Calculations on SrSc2InGe in I4mm with WC (remark: doubtful: it includes the strain energy of another functional's geometry) yield an energy of formation of -0.5 eV/atom.
With DFT (r2SCAN), we obtain for O12Sc2Si3Sr3 in Ia-3d a volume of 12 Å³/atom.
Calculations on aluminum diffusing interstitially in AlGa3P4 in P-43m (ion charge: 3, path: the easiest) with r²SCAN on a learned potential's paths yield a migration barrier of 1.24 eV.
Calculations on GeMgO3 in P63/mmc (NSP calculation) with r²SCAN+U yield a volume of 10 Å³/atom. As measured, GeMgO3 (C2/c) has a volume of 10.88 Å³/atom (293 K, diffraction).
Calculations on Co2FeTa2Ti5 in P4/mbm with DFT (r2SCAN) yield a sizes of spin moments (with spin-orbit coupling, Fe) of 1.19 μB and a net spin moment (with spin-orbit coupling) of 0.40 μB per formula unit.
Calculations on monolayer WSe2 on graphite with r²SCAN+rVV10 yield a unrelaxed work of separation of 0.333 J/m², a spacing of 3.54 Å, a work function of the contact of 4.30 eV and a change of vacuum level on adding the sheet of 0.207 eV.
With the study of adsorption in HSE06+D4 (starting from r²SCAN's structures), we obtain for the (131) HfN6Zr5 surface in C2/m an adsorption energy of O by HSE06+D4 of -1.04 eV.
With hybrid DFT (HSE06), we obtain for HOTl in P21 a calculated band gap of 1.9 eV.